First-principles data

| Formula | Space group | System | Functional | Remark | Result | experiment |
|---|---|---|---|---|---|---|
| C18H12Br2O2 | No. 4 | - | r²SCAN+rVV10 | - | energy above the hull (EAH) 230 meV/atom; E_coh per atom 5.23 eV atom⁻¹; density 1.95 g/cm^3 | - |
| Mg2HfZr3N6 | No. 194 | - | r2SCAN | only rough, in a semimetal | ratio of the two largest principal plasma energies (smaller/larger) 1 | - |
| Ca7Mg3 | No. 12 | - | r2SCAN | - | number of electrons outside the atoms per formula unit 0.66 | - |
| YPt5Ge | No. 123 | - | r2SCAN | - | D(EF) with spin-orbit interaction 0.26 per eV per atom | - |
| NbTcSi | P-62m | - | r2SCAN | - | per-atom electron population of the occupied Nb(4d) states 4.3; normalized first moment of the occupied Nb 4d projected density of states about EF -3.28 eV; per-atom electron population of the occupied Tc(4d) states 6.2; normalized first moment of the occupied Tc 4d projected density of states about EF -3.14 eV; per-atom electron population of the occupied Si(3p) states 2.8; normalized first moment of the occupied Si 3p projected density of states about EF -4.44 eV | - |
| SiSe2 | No. 14 | Al replacing Si (AlSi), atomic position 4e: 0.36, 0.2, 0.36 | r²SCAN+rVV10 with HSE06 band edges | further charges may be stable | charge-state transition level (0/-) referenced to the VBM 0.88 eV; charge-state transition level (0/-) under the CBM 2.37 eV | - |
| RbCuMnS2 | No. 119 | - | r2SCAN | - | mean atomic volume 21.4 A^3/atom | - |
| AgSeS5 | P-1 | - | r²SCAN+rVV10 shifted to the HSE06 gap | - | calculated absorption threshold measured from the band-gap energy 0.01 eV; direct absorption onset at α = 10 μm⁻¹ 1.02 eV; coefficient of direct absorption for 589 nm light 8.1 per μm; ideal solar cell efficiency η (thickness L = 0.5 μm, direct absorption) 30.3 % | - |
| Hf2RhPt9 | No. 123 | - | r2SCAN | - | NN Hf–Pt separation 2.78 Å; shortest Pt–Pt bond length 2.81 Å; NN Rh–Pt separation 2.81 Å | - |
| BaY4Au5 | No. 123 | - | r2SCAN | - | elastic stiffness C11 112 GPa; elastic stiffness C12 60.7 GPa; elastic stiffness C13 59.7 GPa; elastic stiffness C33 122 GPa; elastic stiffness C44 25.2 GPa; elastic stiffness C66 35.0 GPa | - |
| brannerite CdV2O6 | - | Si replacing vanadium (Si_{V}) | r²SCAN with HSE06 band edges | - | unpaired electron count at charge +2 1; unpaired electron count at charge +1 0.00; unpaired electron count at charge -1 0.00 | - |
| LiNCO | No. 148 | - | r²SCAN+D3(BJ) | - | harmonic average of the effective mass of holes over crystal directions 2.919 m_0 | - |
| Pt2AlSn4 | No. 166 | - | r2SCAN | - | free-carrier plasma energy without interband screening 4.40 eV; unscreened plasma energy (minimum over polarisation directions) 3.75 eV; lowest plasmon energy ħω_pl 14.36 eV; absorptance averaged over the solar spectrum in the opaque limit 36 %; visible light transmittance of a 10 nm film 13 %; energy width ΔE of the hyperbolic window 0.00 eV | - |
| α-Y | - | - | vdW-DF-cx | - | elastic modulus C13 22.8 GPa | C13 = 21 GPa |
| La2Au6Si3 | No. 189 | - | r2SCAN | - | modulus of rigidity (G) 29.7 GPa; modulus of elasticity in tension 81.5 GPa; Poisson's ratio ν 0.37; density 11.3 g/cm^3; bulk modulus −V(∂P/∂V) 104 GPa; universal anisotropy index A^U 0.68 | - |
| CsDyVBr6 | No. 149 | - | r²SCAN+U+rVV10 | - | effective valence band density of states (300 K) 1.2e+21 per cm³; spacing between the uppermost valence band and the next one of like spin 0.00 eV; absolute VBM↑–VBM↓ separation 1.62 eV | - |
| Mn2Au | No. 139 | - | r2SCAN | - | plasma frequency 4.41 eV; root-mean-square Fermi velocity 6.92 ×10⁵ m/s; electrical resistivity times electron MFP 18.3 ×10⁻¹⁶ Ω m²; minimum plasma energy ħω_p 2.13 eV; largest principal plasma frequency 5.18 eV; ρ × λ (best axis) 13.4 ×10⁻¹⁶ Ω m² | - |
| Sc7Rh2Te2 | Imm2 | - | PBEsol | - | modulus of rigidity (G) 37 GPa; modulus of elasticity in tension 96 GPa | - |
| InAl4PSb4 | No. 82 | Se replacing Sb (SeSb), substituted fraction x = 1/12 | PBEsol | - | calculated largest energy gap near the Fermi level 1.081 eV; calculated gap between the highest occupied and lowest unoccupied levels 0.000 eV | - |
| C4H4O4 | No. 7 | - | r²SCAN+rVV10 | - | mean atomic volume 8.9 A^3/atom | volume = 9.67 Å³/atom (180 K, diffraction) |
| SbGaCl6 | No. 5 | - | evGW@r²SCAN | - | calculated lowest direct bandgap 5.524 eV; median ħω of optical transitions 9.532 eV | - |
| Ag3MnF8 | R-3 | - | r²SCAN+U | - | plasma frequency 1.16 eV; root-mean-square Fermi velocity 1.24 ×10⁵ m/s; electrical resistivity times electron MFP 50.0 ×10⁻¹⁶ Ω m²; minimum plasma energy ħω_p 0.87 eV; largest principal plasma frequency 1.28 eV; ρ × λ (best axis) 44.9 ×10⁻¹⁶ Ω m² | - |
| Ti2NiIrCu2Al2 | P-4m2 | - | r2SCAN | - | absorption cross section per unit volume of a small sphere in water from 400 to 700 nm 13 μm²/μm³; absorption cross section per unit volume of a small sphere in water from 700 to 1350 nm 4.8 μm²/μm³ | - |
| Rh2Ir3Cu | C2/c | - | r2SCAN | - | per-atom electron population of the occupied Rh(4d) states 8.2; normalized first moment of the occupied Rh 4d projected density of states about EF -3.13 eV; per-atom electron population of the occupied Ir(5d) states 7.8; normalized first moment of the occupied Ir 5d projected density of states about EF -3.72 eV; per-atom electron population of the occupied Cu(3d) states 9.7; normalized first moment of the occupied Cu 3d projected density of states about EF -2.78 eV | - |
| Ti4V2In3N3 | No. 15 | - | r2SCAN | - | mean Bader atomic volume of titanium 10.1 Å3; mean Bader atomic volume of vanadium 11.1 Å3; mean Bader atomic volume of indium 23.7 Å3; mean Bader atomic volume of nitrogen 11.4 Å3 | - |
| MoO3 | No. 176 | S replacing O (SO), Wyck. 6h, x/a = 0.01, y/b = 0.28, z/c = 0.25 | r²SCAN with HSE06 band edges | further charges may be stable | charge-state transition level (2+/0) referenced to the VBM 2.05 eV; charge-state transition level (2+/0) under the CBM 2.27 eV | - |
| Th2GeO6 | No. 68 | - | HSE06 | - | net magnetization 0.00 Bohr magnetons per atom | - |
| Y3CuGeSe7 | No. 173 | Ge vacancy (VGe), at the chemical potential limit most favorable to the defect | r²SCAN with HSE06 band edges | further charges may be stable | formation energy (charge +2, Fermi level at VBM) 1.61 eV; formation energy (charge +1, Fermi level at VBM) 2.34 eV; formation energy (charge 0, Fermi level at VBM) 3.27 eV; formation energy (charge -2, Fermi level at VBM) 5.13 eV; formation energy (charge -3, Fermi level at VBM) 6.60 eV; formation energy (charge -4, Fermi level at VBM) 7.94 eV | - |
| CsK2CoH6 | No. 148 | - | r2SCAN | - | energy above the hull (EAH) 37 meV/atom; E_coh per atom 2.37 eV atom⁻¹; density 2.97 g/cm^3 | - |
| TlHfSe2F | No. 11 | - | r²SCAN+rVV10 | - | mean Bader effective charge QB of Tl 0.70 e; mean Bader effective charge QB of Hf 2.27 e; mean Bader effective charge QB of Se -1.11 e; mean Bader effective charge QB of F -0.76 e | - |
| CaGa2SnO6 | No. 148 | - | r2SCAN | - | energy above the hull (EAH) 53 meV/atom; E_coh per atom 5.06 eV atom⁻¹; density 5.06 g/cm^3; DFT+SOC formation energy -2.250 eV atom⁻¹ | - |
| MnAu3Zn | No. 11 | - | r2SCAN | - | elastic stiffness C44 46.4 GPa; elastic stiffness C55 44.2 GPa; elastic stiffness C66 6.4 GPa; elastic stiffness C15 1.1 GPa; elastic stiffness C25 0.5 GPa; elastic stiffness C35 0.9 GPa | - |